We ran LDA on face-centered cubic silver and found that its calculated E_gap is 0.00 eV. Experimentally, it has a band gap of 0 eV (a metal, no gap).
We ran r²SCAN+rVV10 on LiZr2Te3 (P63/mmc, No. 194) and found that its density ρ is 6.50 g cm⁻³, its E_compound − E_competing phases is 50 meV/atom, its energy of cohesion is 4.57 eV/atom and its DOS at EF is 0.62 per eV per atom.
When a sheet of HfSn3S8 (P-3m1) (3 layers) is calculated with rVV10, the cleaving energy is 0.38 J/m^2.
We ran PBEsol+DMFT at 600 K with a fixed double counting, paramagnetic on Ti3PbH3 (Pm-3n, No. 223) and found that its PM-state E_gap (DMFT) is 0.0 eV, its DMFT mass renormalization is 1.3, its DMFT-calculated electronic heat capacity coefficient per f.u. is 14.2 mJ/(mol K²), its largest equal-time local moment ⟨m_z²⟩^(1/2) from dynamical mean-field theory (DMFT) is 1.64 Bohr magnetons and its largest long-lived local moment along one axis in paramagnetic DMFT is 0.2 Bohr magnetons.
When ordered Na1.75Li0.25Se (P-43m, No. 215) is calculated with HSE06@PBE, the calculated E_gap is 3.03 eV.
When HfTiTcB2 (Pmc21) is calculated with r²SCAN, the volume is 12.0 Å^3/atom.
We ran rev-vdW-DF2 on alpha-tantalum hemicarbide (P-3m1, No. 164) (under 3 GPa pressure) and found that its frequency of the lowest Γ-point optical mode (negative values denote imaginary frequencies) is 129.0 1/cm.
When Na6Li14Si5O20 (P1, No. 1) is calculated with r²SCAN, the volume is 10.3 Å^3/atom.
We ran r²SCAN+rVV10 on (NH4)2MoCl6 (I4/mmm, No. 139) and found that its calculated E_gap is 0.20 eV.
When Ca4Mg3H14 (P-62m) is calculated with r²SCAN+rVV10, the volume is 10.8 Å^3/atom.
We ran r²SCAN on K3AgTe2 (R-3c, No. 167) and found that its formation enthalpy is -0.97 eV/atom.
When La3AsS3 (R3c) is calculated with HSE, the calculated E_gap is 1.43 eV.
We ran GGA-PBEsol on LiAu2Al (Fm-3m, No. 225) (remark: without LO-TO splitting) and found that its maximum zone-center phonon frequency (no LO-TO splitting) is 381 1/cm.
We ran r²SCAN+rVV10 on SbSeI (C2/m) and found that its density ρ is 5.63 g cm⁻³, its E_compound − E_competing phases is 6 meV/atom and its energy of cohesion is 2.68 eV/atom. In the lab, SbSeI (Pnma) shows a density of 5.8 g/cm³ (single crystal).
We ran r²SCAN on ordered AuGa0.5Al1.5 (P-4m2, No. 115) and found that its density ρ is 8.30 g cm⁻³, its E_compound − E_competing phases is 5 meV/atom, its energy of cohesion is 3.82 eV/atom and its DOS at EF is 0.28 per eV per atom.
When ZnPt (Pm-3m) is calculated with revPBE, the DOS within ~0.2 eV of EF is 0.491 states/eV per atom.
When ordered In0.5Ga0.5N (R-3m, No. 166) (-3% (0001) biaxial strain) is calculated with PET-OMat-S (machine-learned potential), the E_strained − E_unstrained is 27.96 meV/atom and the mean in-plane stress σ∥ (positive = tensile) is -14.11 GPa.
When CsSbS2 (C2/c, No. 15) is calculated with r²SCAN, the volume is 37.2 Å^3/atom. As measured, CsSbS2 (P21/c) has a volume of 32.64 Å³/atom (diffraction).
We ran r²SCAN+rVV10 on BaCdSb2 (I4/mmm, No. 139) and found that its formation enthalpy is -0.76 eV/atom.
We ran WC+SOC on SnSi2CGe2 (P3m1, No. 156) and found that its calculated E_gap is 0.00 eV.
We ran LDA on TaW (P4/nmm, No. 129) (2/2 SL) and found that its volume is 16.2 Å^3/atom.
When SrGaSiH (P3m1) (+2% biaxial strain in the (0001) plane) is calculated with PET-MAD-S 1.6 (machine-learned potential), the volume is 19.1 Å^3/atom. Experimentally, unstrained SrGaSiH (P3m1) has a volume of 19.00 Å³/atom (diffraction).
We ran r²SCAN on BaAu2Sc2O5 (P4/mmm, No. 123) and found that its formation enthalpy is -2.51 eV/atom.
When TlSmSe2 (R-3m, No. 166) is calculated with r²SCAN+rVV10, the electron effective mass in the lightest direction is 0.50 mₑ, the largest principal value of the conduction-band effective mass tensor is 5.28 mₑ, the electron density-of-states effective mass is 2.63 mₑ, the CB to CB+1 separation ΔE at the CBM k-point is 0.47 eV, the minimum CB to CB+1 separation ΔE_min around the CBM is 0.37 eV and the mh* along the lightest direction is 0.18 mₑ.
We ran revTPSS on Fe2SnSi (P-6m2) and found that its calculated E_gap is 0.00 eV.
When NaBH4 (P42/nmc) is calculated with r²SCAN+rVV10, the density ρ is 1.20 g cm⁻³, the E_compound − E_competing phases is -85 meV/atom and the energy of cohesion is 3.19 eV/atom. In the lab, NaBH4 (cubic, Fm-3m) shows a density of 1.074 g/cm³ (293 K).
When Y3Sn (Pm-3m, No. 221) is calculated with GGA-PBE, the density ρ is 5.67 g cm⁻³, the energy of cohesion is 4.35 eV/atom and the DOS at EF is 1.50 per eV per atom.
We ran LDA on ordered In0.25Ga0.75P (P-4m2, No. 115) and found that its calculated E_gap is 1.28 eV.
We ran GGA-PBE on AlBN2 (P-4m2) (-1% biaxial strain in the (110) plane) and found that its directionally averaged hole effective mass (harmonic mean) is 0.716 mₑ.
When Rb2LiSbCl6 (P-3m1, No. 164) is calculated with r²SCAN+rVV10, the volume is 27.5 Å^3/atom.
We ran GGA-PBEsol on TlBa2PbO6 (R-3, No. 148) and found that its density ρ is 8.28 g cm⁻³ and its DOS at EF is 0.53 per eV per atom.
When CaSnTe2 (R-3m) is calculated with r²SCAN, the optical permittivity ε_opt is 10.88.